Ca<sub>2</sub>Ag<sub>3</sub>F<sub>7</sub> (Cmc2<sub>1</sub>) by DFT-r2SCAN -> hull distance 74 meV atom⁻¹, cohesive energy 4.20 eV per atom, mass density 4.89 g/cm3
CoAs<sub>2</sub> (P2<sub>1</sub>/c) by DFT-r2SCAN -> hull distance 0.0 meV atom⁻¹, cohesive energy 3.77 eV per atom, mass density 7.54 g/cm3; vs lab value: density = 7.479 g/cm³ (deformed marcasite, 299 K)
K4HgNp3O12 (Im-3m) by r²SCAN+U -> hull distance 10 meV atom⁻¹, mass density 6.71 g/cm3
CrTiGeO6 (P4_2nm) by r²SCAN+U -> hull distance 49 meV atom⁻¹, mass density 5.08 g/cm3
Cs<sub>4</sub>Zr<sub>6</sub>BBr<sub>17</sub> (P-42<sub>1</sub>m) by r²SCAN+rVV10 -> hull distance 0.0 meV atom⁻¹, cohesive energy 4.29 eV per atom, mass density 4.49 g/cm3
PtBrCl<sub>3</sub> (Cc) by r²SCAN+rVV10 -> hull distance 12 meV atom⁻¹, cohesive energy 2.86 eV per atom, mass density 5.13 g/cm3, formation energy per atom including spin-orbit coupling -0.557 eV per atom
Nd<sub>4</sub>B<sub>4</sub>O<sub>11</sub>F<sub>2</sub> (C2/c) by DFT-r2SCAN (remark: 4f levels left out) -> hull distance 0.0 meV atom⁻¹, mass density 6.07 g/cm3
CsHfSe<sub>2</sub>F (P2<sub>1</sub>/m) by r²SCAN+rVV10 -> hull distance 0.0 meV atom⁻¹, cohesive energy 5.01 eV per atom, mass density 5.82 g/cm3, formation energy per atom including spin-orbit coupling -2.261 eV per atom
trirutile CoSb<sub>2</sub>O<sub>6</sub> by r²SCAN+U -> hull distance 0.0 meV atom⁻¹, mass density 6.50 g/cm3, formation energy per atom including spin-orbit coupling -1.626 eV per atom
Rb2SnCl6 (Fm-3m) by r²SCAN+rVV10 -> hull distance 0.0 meV atom⁻¹, cohesive energy 3.28 eV per atom, mass density 3.32 g/cm3, formation energy per atom including spin-orbit coupling -1.832 eV per atom; vs lab value: formation enthalpy = -1529 kJ/mol (powder, 298 K, solution calorimetry)
Li2ScSbSe4 (P2/m) by DFT-r2SCAN -> hull distance 18 meV atom⁻¹, cohesive energy 3.74 eV per atom, mass density 4.68 g/cm3, formation energy per atom including spin-orbit coupling -1.251 eV per atom
InTe (C2/m) by r²SCAN+rVV10 -> hull distance 6 meV atom⁻¹, cohesive energy 3.01 eV per atom, mass density 5.67 g/cm3, formation energy per atom including spin-orbit coupling -0.429 eV per atom; vs lab value: InTe (I4/mcm): density = 6.29 g/cm³ (298 K), formation enthalpy = -71.2 kJ/mol, or -0.369 eV/atom (298.15 K, direct synthesis in a calorimetric bomb)
Rb2LiInAs2 (Ibam) by r²SCAN+rVV10 -> hull distance 13 meV atom⁻¹, cohesive energy 2.70 eV per atom, mass density 4.30 g/cm3
Cd<sub>4</sub>ZnS<sub>5</sub> (R3m) by DFT-r2SCAN -> hull distance 24 meV atom⁻¹, cohesive energy 2.87 eV per atom, mass density 4.64 g/cm3
CuZnW2O8 (P1) by r²SCAN+U -> hull distance 5 meV atom⁻¹, mass density 7.82 g/cm3
Rb2HoGaI6 (R-3) by r²SCAN+rVV10 (remark: 4f levels left out) -> hull distance 57 meV atom⁻¹, mass density 4.47 g/cm3, formation energy per atom including spin-orbit coupling -1.360 eV per atom